Compound, Symmetry, System, Functional, Remark, Result, expt.
Te4Sb3AsCl4, Cm, -1% biaxial strain in the (001) plane, rVV10, -, unit-cell edge length a 12.52 Å; lattice parameter b 8.272 Å; c-axis lattice parameter 9.393 Å; density 4.843 g/cm3; mean nearest-neighbour distance 2.836 Å; shortest Te nearest-neighbour distance 2.755 Å, -
wurtzite MgSe, P63mc, +0.75% uniaxial strain along [1-100], r²SCAN, -, unit-cell edge length a 4.236 Å; c-axis lattice parameter 6.792 Å; density 3.267 g/cm3; mean nearest-neighbour distance 2.572 Å; shortest Mg nearest-neighbour distance 2.572 Å; longest Mg bond length in the first coordination shell 2.578 Å, "unstrained MgSe (hexagonal, P63mc): a = 4.145, c = 6.723 Å; unstrained MgSe (phase not stated): density = 4.21 g/cm³"
NbTlOBr4, "C2, monoclinic", pressurized to 3 GPa, r2SCAN+rVV10, -, unit-cell edge length a 12.37 Å; lattice parameter b 3.906 Å; c-axis lattice parameter 7.446 Å; density 6.146 g/cm3; mean nearest-neighbour distance 2.421 Å; shortest Nb nearest-neighbour distance 1.781 Å, "NbTlOBr4 (C2): a = 13.049, b = 4.027, c = 7.706 Å (crystal structure determination, on the paper's own axes)"
cubic perovskite TiSrO3, -, "bismuth dopant on a strontium site, 1/8 substitution", r²SCAN, -, unit-cell edge length a 3.914 Å; average of the 12 shortest interatomic distances from the doping site 2.726 Å; change in cell volume per atom 0.070 %, -
HgPb2S3, "C2/m, monoclinic", -, HSE06, -, unit-cell edge length a 12.49 Å; lattice parameter b 6.052 Å; c-axis lattice parameter 4.247 Å; density 7.569 g/cm3; mean nearest-neighbour distance 2.578 Å; β (conventional cell) 103.6 degrees, -
Pd9TaMg2, "P4/mmm, tetragonal", "cadmium dopant on a magnesium site, 1/8 substitution", r²SCAN, -, unit-cell edge length a 3.931 Å; c-axis lattice parameter 11.87 Å; average of the 12 shortest interatomic distances from the doping site 2.825 Å; change in cell volume per atom 0.415 %, -
LiMgBi, P63mc, -, r²SCAN, -, unit-cell edge length a 4.755 Å; c-axis lattice parameter 7.895 Å; density 5.161 g/cm3; mean nearest-neighbour distance 2.902 Å, -
LaAuGe, P63mc, -, GGA-PBEsol, -, unit-cell edge length a 4.478 Å; c-axis lattice parameter 7.935 Å; density 9.845 g/cm3; mean nearest-neighbour distance 2.780 Å, "a = 4.462, c = 8.161 Å (diffraction)"
LaGa2Ge2, P-3m1, -, r²SCAN, -, unit-cell edge length a 4.396 Å; c-axis lattice parameter 6.812 Å; density 6.170 g/cm3; mean nearest-neighbour distance 2.667 Å, -
MnIr4, I4/m, -, r²SCAN, not the ground state, unit-cell edge length a 6.046 Å; c-axis lattice parameter 3.845 Å; density 19.47 g/cm3; mean nearest-neighbour distance 2.680 Å; minimum atomic pair distance r_min 2.679 Å, -
AlGa7Te3Se5, "P3m1, trigonal", "biaxial ε∥ = +1.5%, (0001) plane", r2SCAN+D3(BJ), -, unit-cell edge length a 3.935 Å; c-axis lattice parameter 32.53 Å; density 4.920 g/cm3; mean nearest-neighbour distance 2.497 Å; shortest Te nearest-neighbour distance 2.624 Å; longest Te bond length in the first coordination shell 2.627 Å, -
La6Cu3Zn10In2Ga9, P2, close pair, r²SCAN, -, unit-cell edge length a 6.109 Å; lattice parameter b 10.62 Å; c-axis lattice parameter 9.648 Å; minimum distance between the two indium atoms 3.845 Å, -
AlWO4, "Cmmm, orthorhombic", -3% axial strain in the [001] direction, r²SCAN, -, unit-cell edge length a 6.360 Å; lattice parameter b 6.713 Å; c-axis lattice parameter 2.742 Å; density 7.796 g/cm3; mean nearest-neighbour distance 1.889 Å; shortest O nearest-neighbour distance 1.870 Å, unstrained AlWO4 (C2/m): density = 7.69 g/cm³ (single crystal)
GaInSeTe, -, ultrathin sheet, r²SCAN, -, unit-cell edge length a 4.065 Å; geometric thickness (center to center of the outermost atoms) 5.154 Å, -
perovskite CoRbF3, -, -, r2SCANh, -, unit-cell edge length a 4.106 Å, a = 4.141 Å
half-Heusler BiPdEr, -, -, r2SCAN+D4, -, unit-cell edge length a 6.615 Å, "a = 6.595 Å (300 K, powder X-ray diffraction)"
WTa6, "R-3, rhombohedral", -, r²SCAN, -, unit-cell edge length a 12.27 Å; c-axis lattice parameter 2.857 Å; density 16.98 g/cm3; mean nearest-neighbour distance 2.809 Å, -
Mg2Pb2SSe3, "P4mm, tetragonal", pressurized to 1.5 GPa, HSE06, -, unit-cell edge length a 4.109 Å; c-axis lattice parameter 11.38 Å; density 6.323 g/cm3; mean nearest-neighbour distance 2.666 Å; shortest S nearest-neighbour distance 2.520 Å; longest S bond length in the first coordination shell 2.520 Å, -
AuCuIn, I4mm, -, r²SCAN, -, unit-cell edge length a 3.446 Å; c-axis lattice parameter 8.610 Å, -
ZrSi2, C2/c, -, r²SCAN, -, unit-cell edge length a 3.688 Å; lattice parameter b 14.88 Å; c-axis lattice parameter 3.664 Å, -
TiHfMg2N4, "P2/m, monoclinic", +0.5% axial strain in the [001] direction, HSE06, -, unit-cell edge length a 5.344 Å; lattice parameter b 3.087 Å; c-axis lattice parameter 5.369 Å; density 6.587 g/cm3; mean nearest-neighbour distance 2.145 Å; shortest Mg nearest-neighbour distance 2.212 Å, -
B20 AlPt, "P213, cubic", +2.4% axial strain in the [111] direction, r²SCAN, -, unit-cell edge length a 4.894 Å; density 12.60 g/cm3; mean nearest-neighbour distance 2.597 Å; shortest Pt nearest-neighbour distance 2.593 Å; longest Pt bond length in the first coordination shell 2.685 Å; average lateral strain -0.746 %, "unstrained AlPt (B20, P213): a = 4.855 Å; unstrained AlPt (P213): density = 12.8 g/cm³ (X-ray)"
La6As2SbBi3, C2/m, -2% biaxial strain in the (010) plane, r²SCAN, -, unit-cell edge length a 19.60 Å; lattice parameter b 4.645 Å; c-axis lattice parameter 9.011 Å; density 7.210 g/cm3; mean nearest-neighbour distance 3.133 Å; shortest Bi nearest-neighbour distance 3.208 Å, -
RuO4, "C2/c, monoclinic", -, HSE06+D3, -, unit-cell edge length a 9.401 Å; lattice parameter b 4.517 Å; c-axis lattice parameter 8.626 Å; density 3.346 g/cm3; mean nearest-neighbour distance 1.670 Å; β (conventional cell) 116.6 degrees, "density = 3.29 g/cm³ (monoclinic, 298 K)"